Computed values

| Formula | Space group | Case | Method | Work function [eV] | expt. |
|---|---|---|---|---|---|
| antifluorite Rh2As(100) | - | terminated by a half-occupied layer of As over 2 Rh | DFT (r2SCAN) | 4.80 | - |
| KSn3Te4(201) | Cmmm | - | r²SCAN+rVV10 | 4.08 | - |
| MnP-type IrSi | Pnma | (110) surface, 7.0 Å film | DFT-LDA | 4.93 | IrSi (Pnma): work function = 5.08 eV (photoemission in UHV) |
| YSc6Zr(10-10) | P-6m2 | terminated by YSc over 2 Sc | DFT (r2SCAN) | 3.32 | - |
| GaGe2Bi | I-42d | (110) surface, 4.2 Å film | WC | 4.35 | - |
| Ni5Ga3 | Cmmm | (110) surface, ending in NiGa over Ni | DFT (r2SCAN) | 4.63 | - |
| Nb6Si5(001) | Ibam | - | DFT (r2SCAN) | 3.56 | - |
| antiperovskite Tb3InN(111) | - | terminated by a half-occupied layer of N over Tb3In | DFT (r2SCAN) | 3.88 | - |
| hexagonal ditantalum nitride(10-10) | P-31m | terminated by a half-occupied layer of Ta2N over Ta2N | DFT (r2SCAN) | 3.42 | - |
| V8Pt | - | (101)-oriented film, around 11 Å thick, {310} surface in the parent cubic setting, substitutional Cr on the outermost V sites | DFT (PBEsol) | 4.03 | - |
| Mg3Y4Bi(11-20) | R-3m | slab thickness = 5.3 Å | DFT (PBEsol) | 3.57 | - |
| mawsonite (Cu6Fe2SnS8) | - | (100) face, terminated by Cu2S2 over CuFe2S2 | DFT (r2SCAN) | 5.78 | - |
| Ta4Mn3Fe(010) | Pmmm | terminated by Ta2Mn2 over Ta2MnFe | DFT (r2SCAN) | 4.81 | - |
| ScPdZn(011) | Cmcm | - | DFT (r2SCAN) | 3.63 | - |
| NbBS(0001) | R-3m | - | r²SCAN+rVV10 | 5.84 | - |
| Y3HfRh4(110) | P4/mmm | terminated by Y3HfRh4 over Y3HfRh4 | DFT (r2SCAN) | 3.64 | - |
| SrAg(001) | Pnma | terminated by a half-occupied layer of SrAg over SrAg, SrAg, SrAg and SrAg | DFT (r2SCAN) | 2.55 | - |
| Ti3Ga2N2 | P-3m1 | (10-13) surface | DFT (r2SCAN) | 3.76 | - |
| W5Si3-type pentavanadium trisilicide(112) | - | - | DFT (r2SCAN) | 3.97 | - |
| Zr2Nb4Mn7(01-15) | R-3m | - | DFT (r2SCAN) | 3.74 | - |
| Sc2HfP3(131) | C2/m | terminated by Sc2HfP3 over Sc2HfP3 | DFT (r2SCAN) | 3.77 | - |
| Sr3Nb4O12(110) | Im-3 | terminated by 2 O over Sr2Nb2O2 | DFT (r2SCAN) | 3.07 | - |
| Rh2Cu(10-10) | P-3m1 | - | DFT (r2SCAN) | 4.84 | - |
| PtNi3Cu2Al4(11-20) | P3m1 | slab thickness = 6.0 Å | DFT-LDA | 4.71 | - |